We ran DFT-r2SCAN on monoclinic SnTa2O6 (space group C2/c, monoclinic) and found that its atomic volume is 13.0 A^3/atom. As measured, SnTa2O6 (Cc) has a volume of 12.85 Å³/atom (diffraction). We ran DFT-r2SCAN on Ti3Ni5P4 (space group Pm) and found that its atomic volume is 12.0 A^3/atom. When rhombohedral Mn3TiO6 (space group R3, rhombohedral) is calculated with r²SCAN+rVV10, the atomic volume is 10.1 A^3/atom. We ran DFT-r2SCAN on orthorhombic AlSe (space group Pnnm, orthorhombic) and found that its atomic volume is 26.7 A^3/atom. When POF3 (space group P-3m1) is calculated with PBE+D3, the atomic volume is 15.8 A^3/atom. When monoclinic Fr4TlIBr4 (space group Cm, monoclinic) is calculated with r²SCAN+rVV10, the atomic volume is 40.2 A^3/atom. We ran r²SCAN0 on orthorhombic CaBe2O3 (space group Cmc21, orthorhombic) and found that its atomic volume is 8.9 A^3/atom. When cubic MgGaF3 (space group Pm-3m, cubic) is calculated with DFT-r2SCAN, the atomic volume is 12.7 A^3/atom.